Computed values

With WC, we obtain for MgCd2ZnSe4 in R3m a mean electron mass of 0.09 m_e.

Calculations on CdSnSe$_{2}$ in P4/mmm, no. 123 with r²SCAN yield a volume of 25.0 Å³/atom.

Calculations on URuS$_{3}$ in Pnma, no. 62 with r²SCAN yield a net moment of 0.00 μB/atom.

With RPA@r2SCAN, we obtain for CdI2-type SiS$_{2}$ an energy of formation of -0.79 eV/atom. When SiS2 (Ibam) is measured, the formation enthalpy is -250 kJ/mol (298 K, thermochemical tables).

Calculations on Y2Mg2In in R-3m with r²SCAN yield a resistivity times mean free path along worst axis of 17.0 ×10⁻¹⁶ Ω m².

With r²SCAN, we obtain for the (100) surface of LaRuBN in P4/nmm, no. 129 (terminated by LaRuBN over LaRuBN) an outer atoms move out from slab middle (La) of -0.07 Å, an outer atoms move out from slab middle (Ru) of -0.01 Å, an outer atoms move out from slab middle (B) of -0.14 Å and an outer atoms move out from slab middle (N) of -0.17 Å.

With r²SCAN, we obtain for LaNiAgSi$_{2}$ in P4/nmm, no. 129 an energy of formation of -0.65 eV/atom.

Calculations on the LaYO$_{3}$(001)/HfPdSn(110) interface with r2SCAN+rVV10 with HSE06 band edges yield a valence offset (film less substrate) of -3.84 eV and a conduction offset (film less substrate) of 1.94 eV.

Calculations on TiTaV$_{2}$O$_{6}$ in P1, no. 1 with r2SCAN+U yield a mean Bader charge (Ti) of 2.04 e, a mean Bader charge (Ta) of 2.91 e, a mean Bader charge (V) of 1.59 e and a mean Bader charge (O) of -1.35 e.

Calculations on Co$_\text{i}$ in CoBO$_{3}$ in R$\bar{3}$c, no. 167 with r2SCAN with HSE06 band edges (remark: further charges may be stable) yield a zero phonon line (hole capture at charge +1) of 1.78 eV, a relaxation energy (hole capture at charge +1) of 0.45 eV, a mean phonon energy (hole capture at charge +1) of 63 meV, a classical barrier to nonradiative capture (hole capture at charge +1) of 0.98 eV, an emission peak if radiative (hole capture at charge +1) of 1.33 eV and an emission width at 300 K (hole capture at charge +1) of 0.43 eV.

With r2SCAN+rVV10, we obtain for Cu$_{2}$HfSe$_{3}$ in P2$_{1}$/m, no. 11 an energy above hull of 44 meV/atom, a cohesive energy of 4.65 eV/atom, a density of 7.00 g/cm³ and a formation energy with spin-orbit coupling of -0.804 eV/atom.

With r2SCAN with spin–orbit coupling, we obtain for MgSn$_{3}$Br$_{8}$ in C222, no. 21 a r2SCAN gap with the coupling of 1.33 eV.

Calculations on H$_\text{i}$ in monoclinic ZrO$_{2}$ with r²SCAN (remark: may include the filling of a band) yield a binding energy of one added H atom of -2.14 eV.

With HSE06, we obtain for Ba3P14 in P21/c an electronic permittivity of 6.38, a refractive index of 2.53, a birefringence of 0.100, a reflectance below the gap of 0.187 and an electronic polarisability of 67.6 Å³ per formula unit.

Calculations on YCoGa$_{4}$ in Cmcm, no. 63 with r²SCAN yield a plasma frequency of 4.47 eV, a rms Fermi velocity of 6.38 ×10⁵ m/s, a resistivity times mean free path of 16.5 ×10⁻¹⁶ Ω m², a lowest plasma frequency of 2.95 eV, a highest plasma frequency of 5.56 eV and a resistivity times mean free path along best axis of 10.5 ×10⁻¹⁶ Ω m².

Calculations on CaAl$_{2}$S$_{4}$ in Fddd, no. 70 with a calculation of Ce³⁺'s light (r2SCAN+U ΔSCF and a learned potential's force constants) yield a width of each of Ce³⁺'s two emission bands at 300 K of 123 meV.

Calculations on Ta$_{3}$CSe$_{3}$ in R$\bar{3}$, no. 148 with r2SCAN+rVV10 yield an energy of formation of -0.80 eV/atom.

Calculations on the Sn 3d level in stannite-type Cu$_{2}$HgSnS$_{4}$ (reference: white tin, in space group 141) with r²SCAN yield a binding energy from the Fermi level of 486.17 eV, a binding energy shift of 1.27 eV, an initial state part of the shift of 0.83 eV and a screening part of the shift of 0.44 eV.

With r²SCAN, we obtain for NiRhP$_{6}$ in C2/m, no. 12 a net moment of 0.03 μB/atom.

Calculations on RbNaSiF$_{6}$ in P312, no. 149 with r²SCAN yield an electron density of states mass of 0.62 m_e, an effective density of conduction states at 300 K of 1.2e+19 per cm³, a distance to the next conduction band of 3.09 eV, a hole density of states mass of 48 m_e, an effective density of valence states at 300 K of 8.3e+21 per cm³ and a distance to the next valence band of 0.00 eV.

Calculations on Sc7Sn3 in Immm with r²SCAN yield a net spin moment (with spin-orbit coupling) of 6.04 μB per formula unit.

Calculations on Cs$_{2}$NaMg$_{2}$H$_{7}$ in I4/mmm, no. 139 with r2SCAN+rVV10 yield a nearest neighbours (Mg–H) of 1.85 Å, a nearest neighbours (Na–H) of 2.75 Å and a nearest neighbours (Cs–H) of 2.90 Å.

Calculations on CaAs2O6 in P63/mcm with r²SCAN (remark: without LO-TO splitting) yield a top optical phonon of 785 cm-1.

Calculations on Y3Rh2Pt in P4/mmm with r²SCAN yield an electrons per atom (filled shells, Y 4d) of 2.0, a band centre from the Fermi level (filled shells, Y 4d) of -2.73 eV, an electrons per atom (filled shells, Rh 4d) of 8.4, a band centre from the Fermi level (filled shells, Rh 4d) of -2.46 eV, an electrons per atom (filled shells, Pt 5d) of 9.0 and a band centre from the Fermi level (filled shells, Pt 5d) of -3.68 eV.

Calculations on SrAu$_{2}$InAl in P4/nmm, no. 129 with r²SCAN yield an absorption of a small sphere in water (400 to 700 nm) of 28 μm²/μm³ and an absorption of a small sphere in water (700 to 1350 nm) of 4.1 μm²/μm³.

With r2SCAN+rVV10, we obtain for PtCoO$_{2}$(01$\bar{1}$2) deposited on MoP(10$\bar{1}$1) a work of separation of 2.78 J/m², a shortest distance across of 2.06 Å and a contact potential of 0.53 eV.

With r²SCAN, we obtain for electron self-trapping in orthorhombic CaGe$_{2}$O$_{5}$ (remark: no self-trapped carrier was found) a trapping energy of 0.00 eV.

Calculations on the (001) surface of CuRhSnS$_{4}$ in Imma, no. 74 (terminated by Cu over Rh$_{2}$S$_{4}$, from the bulk band edges) with HSE06 yield a surface electron affinity of 4.46 eV.

With r²SCAN, we obtain for the (101) surface of Pd2Be in I4/mmm (ending in Pd over Be) a tensile surface stress averaged over directions of 1.5 N/m.

Calculations on CsMnBr$_{3}$ in P6$_{3}$/mmc, no. 194 with PBE+D3 (remark: in its own antiferromagnetic order) yield a net moment of 0.00 μB/atom.

Calculations on CuHgPdO$_{4}$ in Imma, no. 74 with r2SCAN+U yield a volume of 12.3 Å³/atom.

Calculations on interstitial H in CaGa2As2 in R-3m (in the growth that favours it most) with r2SCAN with HSE06 band edges yield a formation energy with Fermi level in mid gap of 1.30 eV.